Simulation summary

- Sr<sub>4</sub>ZrN<sub>4</sub> (space group P-1, no. 2), absolute temperature 600 K: r2SCAN upper cut-off frequency enclosing 50% of the integrated spectral thermal conductivity κ(ω) 45 cm⁻¹, upper cut-off frequency enclosing 90% of the integrated spectral thermal conductivity κ(ω) 162 cm⁻¹
- VCr (space group Pm-3m, no. 221): r2SCAN T<sub>MFA</sub> 1530 K, asymptotic Curie temperature -1760 K
- PrTbYb<sub>2</sub>S<sub>6</sub> (space group P2<sub>1</sub>/m, no. 11): r²SCAN+rVV10 (remark: Two compounds that might be among its lowest competing phases, Pr4Yb11S22 (structure by analogy, space group C2/m, with 37 atoms in its primitive cell) and Tb4Yb11S22 (structure by analogy, space group C2/m, with 37 atoms in its primitive cell), went uncalculated, so the energy above the hull may be too low) E_above_hull 27 meV atom⁻¹
- CaLaCuSe<sub>3</sub> (space group Cmcm, no. 63): r²SCAN+rVV10 bulk modulus divided by modulus of rigidity 2.24, compressional wave velocity 3.89 km s⁻¹, sound velocity v<sub>T</sub> (shear mode) 2.06 km s⁻¹, mean acoustic wave velocity 2.30 km s⁻¹, Debye temperature θ<sub>D</sub> 235 K, minimum lattice thermal conductivity κ<sub>min</sub> 0.52 W/mK
- U<sub>3</sub>Hf<sub>2</sub>ZrN<sub>6</sub> (space group C2/m, no. 12): r2SCAN net magnetization 0.54 Bohr magnetons per atom
- chalcopyrite MgSiP2 (space group I-42d), (110) surface, ending in P over MgSi: r2SCAN displacement of surface phosphorus atoms away from the middle of the slab 0.23 Å
- CaAg<sub>3</sub>Au<sub>2</sub> (space group C2/m, no. 12): r2SCAN average Bader volume per Ca atom 13.8 Å³, average Bader volume per Ag atom 18.6 Å³, average Bader volume per Au atom 25.2 Å³
- IrPtBi<sub>4</sub> (space group P2/m, no. 10): r²SCAN+rVV10 K<sub>0</sub> 63 GPa
- CoGaGe (space group Pnma), Ir substituting for Co, 1 in 8: r2SCAN a-axis length 7.847 Å, b 4.038 Å, cell length c 5.610 Å, mean distance between the dopant and its 10 nearest neighbours 2.582 Å, ΔV/V (per-atom volumes) 2.963 %
- w-boron nitride, +0.5% equibiaxial strain in (11-20): PET-OMat-S (machine-learned potential) volume 6.0 Å^3/atom; vs lab value: unstrained BN (F-43m): volume = 5.91 Å³/atom (diffraction)
- Sc2FeB6 (space group Pbam): r2SCAN 400–700 nm absorption cross section per volume of a sphere in water in the small-particle limit 12 μm²/μm³, 700–1350 nm absorption cross section per volume of a sphere in water in the small-particle limit 3.9 μm²/μm³
- In2Al3PAs4 (space group I-4m2), at 8 GPa: HSE06 computed lowest direct bandgap 1.906 eV
- GaSiTe (space group R-3m): r²SCAN+rVV10 bulk modulus divided by modulus of rigidity 1.43, compressional wave velocity 3.82 km s⁻¹, sound velocity v<sub>T</sub> (shear mode) 2.30 km s⁻¹, mean acoustic wave velocity 2.54 km s⁻¹, Debye temperature θ<sub>D</sub> 253 K, minimum lattice thermal conductivity κ<sub>min</sub> 0.53 W/mK
- Fe<sub>5</sub>Sb<sub>2</sub> (space group Ibam, no. 72): HSE06 computed electronic band gap 0.00 eV
- La2Ni3ZnAs4 (space group P-4m2): r2SCAN Zn quadrupolar coupling constant C<sub>Q</sub> (absolute value) 2.29 MHz, highest ν<sub>NQR</sub>(Zn) 0.687 MHz
- EuAuSb (space group P6<sub>3</sub>/mmc, no. 194): r²SCAN+rVV10 shortest Au–Sb bond length 2.70 Å, shortest Eu–Au bond length 3.41 Å